crystal; space group; system; theory; remark; result; experiment
Zr3NiIr2GaAl2; Amm2; -; r2SCAN meta-GGA; -; "reflectance at a wavelength of 450 nm 51 %; reflectance at a wavelength of 550 nm 55 %; reflectance at a wavelength of 633 nm 54 %; reflectance at a wavelength of 650 nm 54 %"; -
ScMg₄Cu₅; #123; -; r2SCAN meta-GGA; -; "elastic stiffness constant C11 107 GPa; elastic stiffness constant C12 62.6 GPa; elastic stiffness constant C13 62.6 GPa; elastic stiffness constant C33 114 GPa; elastic stiffness constant C44 62.8 GPa; elastic stiffness constant C66 66.8 GPa"; -
magnesium fluorotitanate; #225; -; PET-MAD-S 1.6+D3(BJ) (machine-learned potential); -; mean atomic volume 14.1 A^3/atom; -
YNiRh₂Ga₄; #166; -; r2SCAN meta-GGA; -; "imaginary part of the dielectric constant due to interband transitions at 3 eV 11; imaginary part of the dielectric constant due to interband transitions at 5 eV 7.5"; -
Ti₆RuRh₅; #71; -; r2SCAN meta-GGA; -; ρλ figure of merit along the worst transport axis 14.6 ×10⁻¹⁶ Ω m²; -
La₇GeBi₂N₂; #139; -; r2SCAN+rVV10; -; interband ε2 averaged over 800–2500 nm 18; -
lutetium orthotantalate; #13; uniaxial strain ε = +2.4% along [010]; DFT (PBEsol); -; lowest ω_opt(Γ) (< 0 if imaginary) 76.00 cm⁻¹; -
La₃ZnSi₂; #62; -; r2SCAN meta-GGA; -; net magnetization 0.16 μB/atom; -
ditin trioxide; #148; O vacancy (VO); DD-RSH-CAM; further charges may be stable; "ε(2−/3−) − Ev 3.75 eV; Ec − ε(2−/3−) 0.14 eV"; -
Sr₂ZrAlO₆; #225; -; MACE-MPA-0 (machine-learned potential); -; bulk modulus B0 145 GPa; -
scandium sesquitelluride; #70; Mg-for-Sc substitution (MgSc), 16g site at (0.12, 0.12, 0.37); DD-RSH-CAM; -; "ε(0/−) − Ev 0.00 eV; Ec − ε(0/−) 0.68 eV"; -
TlBa₂InI₆; #146; -; r2SCAN+rVV10; -; "principal EFG component Vzz at the Tl site 2.08 ×10²¹ V/m²; EFG asymmetry parameter η at the Tl site 0.00; principal EFG component Vzz at the In site 0.65 ×10²¹ V/m²; EFG asymmetry parameter η at the In site 0.00; abs(CQ) for In 12.1 MHz; highest NQR transition frequency for In 2.01 MHz"; -
ordered NiTe₀.₅S₀.₅; #122; -; r2SCAN meta-GGA; -; total DOS at the Fermi energy calculated with SOC 0.85 per eV per atom; -
ordered Mg₀.₂₅Cd₀.₇₅S; #12; -; DFT (PBEsol); -; lowest ω_opt(Γ) (< 0 if imaginary) 72.06 cm⁻¹; -
P15S2; Pc; -; r2SCAN+rVV10; -; sliding energy barrier 0.73 meV/Å^2; -
CsNi₃Ag₅; #143; -; r2SCAN meta-GGA; -; "mass density 6.50 g/cm^3; energy above the convex hull of competing phases 93 meV atom⁻¹; atomization energy per atom 3.13 eV per atom; density of states at the Fermi level 0.60 per eV per atom"; -
CeEuCu₄Si₄; #123; -; r2SCAN meta-GGA; -; "abs(CQ) for Cu 6.77 MHz; highest NQR transition frequency for Cu 3.52 MHz"; -
SrRh2Sn4; Pnma; -; r2SCAN meta-GGA; -; mean atomic volume 21.8 A^3/atom; -
VO; P4/nmm; +1.5% shear strain between [100] and [001]; PBEsol+DMFT; -; "highest long-lived on-site d-electron moment in the paramagnetic (PM) phase 0.498 μ_B; maximum equal-time d-shell moment 1.786 μ_B; mass enhancement m*/m 1.747"; -
Hf₅CoRh₄; #123; -; r2SCAN meta-GGA; -; computed E_gap 0.00 eV; -
ScPdZn; #63; -; r2SCAN meta-GGA; -; "principal EFG component Vzz at the Sc site 1.42 ×10²¹ V/m²; EFG asymmetry parameter η at the Sc site 0.17; abs(CQ) for Sc 7.55 MHz; highest NQR transition frequency for Sc 1.61 MHz; principal EFG component Vzz at the Zn site 6.68 ×10²¹ V/m²; EFG asymmetry parameter η at the Zn site 0.52"; -
rhombohedral LaFeO3; R-3c; -; BEEF-vdW; doubtful; mean atomic volume 12.0 A^3/atom; LaFeO3 (Pnma): volume = 12.11 Å³/atom (diffraction)
Mg₂CdZn₂Se₅; #44; -; HSEsol; -; computed E_gap 2.35 eV; -
zircon-type hafnium orthosilicate; -; Ti–vacancy complex (TiHf–VSi); r2SCAN meta-GGA; "Ti_Hf–v_Si(0) can rearrange into a lower defect; the host may rearrange around Ti_Hf–v_Si(0); Ti_Hf–v_Si can rearrange into a lower defect"; metastable ε(0/−) − Ev 1.22 eV; -